Calculated properties

1. LiAuTe [F-43m], element: Te: a learned potential, harmonic, at constant volume, on a structure that the potential relaxed and DFT didn't harmonic heat capacity at 298 K by a learned potential 71.1 J/(mol K)
2. AlB2-type hafnium diboride (HfB2): PBE entropy at 298.15 K 42.90 J/(mol K); vs experiment: standard entropy = 10.2 cal/(mol K) (298 K)
3. Ca2InS2Br3 [C2/m, #12]: PET-MAD, harmonic (on a structure that the potential relaxed and DFT didn't) ratio of the lowest phonon gap's upper edge to its lower (1 if there is no gap) by a learned potential 1, zero-point energy by a learned potential 28.4 meV per atom, vibrational entropy at 298 K by a learned potential 304.8 J/(mol K), harmonic heat capacity at 298 K by a learned potential 188.8 J/(mol K)
4. rock-salt strontium monoxide (SrO): PBE mean linear thermal expansion coefficient at 300 K 14.34 10⁻⁶/K, mean Grüneisen parameter at 300 K 1.712, heat capacity at constant pressure at 300 K 46.22 J/(mol K), entropy at 298.15 K 56.54 J/(mol K); vs experiment: linear thermal expansion coefficient = 13.7 10⁻⁶/K, Grüneisen parameter = 1.694 (rock salt, 298 K, thermodynamic, from expansion, bulk modulus and heat capacity), heat capacity = 10.8 cal/(mol K) (298 K), standard entropy = 54.4 J/(mol K) (298.15 K, evaluated compilation)
5. Rh3Pb3Sn4 [Im-3m, #229]: PBEsol, quasi-harmonic to first order, at constant pressure, with the electrons' part, if any heat capacity at constant pressure at 300 K by PBEsol 252 J/(mol K)
6. RuAl2 [Fddd, #70]: PBEsol lowest optical phonon at the zone centre (negative if imaginary) 132.8 cm⁻¹, mean linear thermal expansion coefficient at 300 K 8.058 10⁻⁶/K, mean Grüneisen parameter at 300 K 1.670, heat capacity at constant pressure at 300 K 65.04 J/(mol K), entropy at 298.15 K 65.40 J/(mol K); vs experiment: heat capacity = 62.01 J/(mol K) (orthorhombic TiSi2 type, ceramic, 300 K, laser flash)
7. CoNiSi4 [P4/mmm, #123]: PET-OMAD-S (machine-learned potential) mean linear thermal expansion coefficient at 300 K 8.984 10⁻⁶/K, mean Grüneisen parameter at 300 K 1.691, heat capacity at constant pressure at 300 K 127.08 J/(mol K), entropy at 298.15 K 116.04 J/(mol K)
8. LiZnCoF6 [P42nm, #102]: harmonic phonons (r2SCAN+U, with PBEsol+U's Born charges) ratio of the lowest phonon gap's upper edge to its lower (1 if there is no gap) by r2SCAN+U 1, zero-point energy by r2SCAN+U 53.7 meV per atom, vibrational entropy at 298 K by r2SCAN+U 199.8 J/(mol K), harmonic heat capacity at 298 K by r2SCAN+U 187.2 J/(mol K)
9. molybdic anhydride (MoO3) [Cc, #9]: r2SCAN, harmonic ratio of the lowest phonon gap's upper edge to its lower (1 if there is no gap) by r2SCAN 1.54, zero-point energy by r2SCAN 76.1 meV per atom, vibrational entropy at 298 K by r2SCAN 74.0 J/(mol K); vs experiment: MoO3 (orthorhombic, Pnma): standard entropy = 77.7 J/(mol K) (298 K)
10. Sr3Mg3CuCd2 [P-62m, #189]: a learned potential, quasi-harmonic to first order, at constant pressure, on a structure that the potential relaxed and DFT didn't heat capacity at constant pressure at 300 K by a learned potential 225.9 J/(mol K)
11. W4SnB2 [I4/mcm, #140], element: Sn: PET-MAD, harmonic, at constant volume, on a structure that the potential relaxed and DFT didn't harmonic heat capacity at 298 K by a learned potential 147.7 J/(mol K)
12. NiAs-type nickel monotelluride (NiTe): PBEsol entropy at 298.15 K 77.30 J/(mol K); vs experiment: standard entropy = 80.1 J/(mol K) (298 K)
13. rock-salt CaO [Fm-3m], at 4 GPa: PET-OMAD-S (machine-learned potential) mean linear thermal expansion coefficient at 300 K 10.33 10⁻⁶/K, mean Grüneisen parameter at 300 K 1.492, heat capacity at constant pressure at 300 K 42.34 J/(mol K), entropy at 298.15 K 39.24 J/(mol K); vs experiment: CaO (Fm-3m) at ambient pressure: Grüneisen parameter = 1.31, heat capacity = 10.2 cal/(mol K) (298 K), standard entropy = 39.75 J/(mol K); CaO (NaCl type, Fm-3m): linear thermal expansion coefficient = 13.6 10⁻⁶/K (mean coefficient on heating, labelled alpha-1000)
14. Pr3Ta2N6 [I4/mmm, #139]: PBEsol, quasi-harmonic to first order, at constant pressure, with the electrons' part, if any heat capacity at constant pressure at 300 K by PBEsol 227 J/(mol K)
15. LuAsO4 [I41/amd]: PBEsol mean linear thermal expansion coefficient at 300 K 3.831 10⁻⁶/K, mean Grüneisen parameter at 300 K 0.671, heat capacity at constant pressure at 300 K 111.90 J/(mol K), entropy at 298.15 K 120.66 J/(mol K)
16. Li5Pd4Zn2Ga7 [P-3m1, #164]: a learned potential, quasi-harmonic to first order, at constant pressure, on a structure that the potential relaxed and DFT didn't heat capacity at constant pressure at 300 K by a learned potential 428 J/(mol K)
17. monostrontium ruthenate [Imma, #74], double counting: following, kelvin: 600: PBEsol+DMFT at 600 K with no U on the anions, paramagnetic paramagnet's gap by DMFT 0.0 eV, mass enhancement by DMFT 1.5, electronic heat capacity coefficient γ by DMFT, per formula unit 21.1 mJ/(mol K²), paramagnet's largest lasting local moment along one axis by DMFT 0.6 μB, largest instantaneous local moment along one axis by DMFT 1.61 μB; vs experiment: SrRuO3 (Pnma): band gap = 0 eV (a metal, no gap), Sommerfeld coefficient = 30 mJ/(mol K²) (from 1 to 7 K, by relaxation calorimetry, on a polycrystal)
18. Lu2SnC MAX phase: PBEsol, quasi-harmonic to first order, at constant pressure, with the electrons' part, if any heat capacity at constant pressure at 300 K by PBEsol 92.4 J/(mol K)
19. Li4MnZr2Br12 [Cmmm]: a learned potential, quasi-harmonic to first order, at constant pressure, on a structure that the potential relaxed and DFT didn't heat capacity at constant pressure at 300 K by a learned potential 475 J/(mol K)
20. SrMg2Sb2 [P-3m1]: PET-OMAD-S (machine-learned potential) lowest optical phonon at the zone centre (negative if imaginary) 75.05 cm⁻¹, mean linear thermal expansion coefficient at 300 K 16.81 10⁻⁶/K, thermal expansion coefficient across the c axis at 300 K 9.162 10⁻⁶/K, thermal expansion coefficient along the c axis at 300 K 32.09 10⁻⁶/K, mean Grüneisen parameter at 300 K 1.430, heat capacity at constant pressure at 300 K 121.60 J/(mol K)
21. fcc Ca [Fm-3m]: PBE mean linear thermal expansion coefficient at 300 K 21.05 10⁻⁶/K, mean Grüneisen parameter at 300 K 1.108, heat capacity at constant pressure at 300 K 25.69 J/(mol K), entropy at 298.15 K 42.81 J/(mol K); vs experiment: linear thermal expansion coefficient = 23 10⁻⁶/K (fcc, 293 to 373 K), Grüneisen parameter = 1.09 (fcc), heat capacity = 26.28 J/(mol K) (298.15 K), standard entropy = 41.42 J/(mol K) (α, 298.15 K)
22. Cs3AgO [P63/mmc, #194], element: Ag: r2SCAN, harmonic ratio of the lowest phonon gap's upper edge to its lower (1 if there is no gap) by r2SCAN 1.37, zero-point energy by r2SCAN 15.5 meV per atom, vibrational entropy at 298 K by r2SCAN 280.5 J/(mol K), mean frequency of Ag's vibrations by r2SCAN 34 cm⁻¹, mean force constant of Ag by r2SCAN 8 N/m, root-mean-square displacement of Ag along one axis at 0 K by r2SCAN 0.0703 Å
23. ordered Si0.5Sn0.5 [P-6m2, #187]: PBEsol entropy at 298.15 K 31.59 J/(mol K)
24. rock-salt potassium fluoride (KF): LDA mean linear thermal expansion coefficient at 300 K 25.43 10⁻⁶/K, mean Grüneisen parameter at 300 K 1.515, heat capacity at constant pressure at 300 K 48.24 J/(mol K), entropy at 298.15 K 61.92 J/(mol K); vs experiment: linear thermal expansion coefficient = 34.8 10⁻⁶/K (300 K), Grüneisen parameter = 1.45 (298 K, thermal expansion), heat capacity = 49.04 J/(mol K) (298 K), standard entropy = 66.57 J/(mol K) (298 K)
25. rock-salt BaTe [Fm-3m]: PET-OMAD-S (machine-learned potential) mean linear thermal expansion coefficient at 300 K 17.64 10⁻⁶/K, mean Grüneisen parameter at 300 K 1.638, heat capacity at constant pressure at 300 K 50.54 J/(mol K), entropy at 298.15 K 101.90 J/(mol K); vs experiment: standard entropy = 99.6 J/(mol K) (298 K)
26. rock-salt strontium monoselenide (SrSe) [Fm-3m, #225]: PET-OMAD-S (machine-learned potential) mean linear thermal expansion coefficient at 300 K 18.00 10⁻⁶/K, mean Grüneisen parameter at 300 K 1.667, heat capacity at constant pressure at 300 K 49.86 J/(mol K), entropy at 298.15 K 82.20 J/(mol K)
27. In2AlP2As [I-4m2, #119]: PET-OMAD-S (machine-learned potential) lowest optical phonon at the zone centre (negative if imaginary) 53.28 cm⁻¹, mean linear thermal expansion coefficient at 300 K 4.180 10⁻⁶/K, mean Grüneisen parameter at 300 K 0.544, heat capacity at constant pressure at 300 K 135.24 J/(mol K), entropy at 298.15 K 186.90 J/(mol K)
28. CuCd2GaTe4 [I-42m]: r2SCAN+rVV10, harmonic vibrational entropy at 298 K by r2SCAN 351.2 J/(mol K), lowest phonon among the waves that double the cell (negative if imaginary) by r2SCAN 31 cm⁻¹, highest phonon at Γ without the LO shift by r2SCAN 195 cm⁻¹, mean phonon frequency by r2SCAN 115 cm⁻¹, zero-point energy by r2SCAN 21.5 meV per atom, ratio of the lowest phonon gap's upper edge to its lower (1 if there is no gap) by r2SCAN 1.05
29. defect chalcopyrite HgIn2Te4 [I-4]: PET-OMAD-S (machine-learned potential) lowest optical phonon at the zone centre (negative if imaginary) 36.67 cm⁻¹, mean linear thermal expansion coefficient at 300 K 14.55 10⁻⁶/K, mean Grüneisen parameter at 300 K 0.912, heat capacity at constant pressure at 300 K 172.69 J/(mol K), entropy at 298.15 K 341.60 J/(mol K)
30. wurtzite aluminium nitride (AlN), at 20 gigapascals: PET-OMAD-S (machine-learned potential) entropy at 298.15 K 19.636 J/(mol K); vs experiment: AlN (P63mc) at ambient pressure: standard entropy = 20.17 J/(mol K) (298.15 K)
31. Na3Li4Cu10 [P4/mmm, #123], element: Na: a learned potential, harmonic, on a structure that the potential relaxed and DFT didn't ratio of the lowest phonon gap's upper edge to its lower (1 if there is no gap) by a learned potential 1.02, zero-point energy by a learned potential 33.0 meV per atom, vibrational entropy at 298 K by a learned potential 564 J/(mol K), mean frequency of Na's vibrations by a learned potential 92 cm⁻¹
32. LaPt2CdIn [I-4m2, #119], element: La: PBEsol, harmonic ratio of the lowest phonon gap's upper edge to its lower (1 if there is no gap) by PBEsol 1, zero-point energy by PBEsol 18.3 meV per atom, vibrational entropy at 298 K by PBEsol 233.0 J/(mol K), mean frequency of La's vibrations by PBEsol 81 cm⁻¹, mean force constant of La by PBEsol 57 N/m, root-mean-square displacement of La along one axis at 0 K by PBEsol 0.0401 Å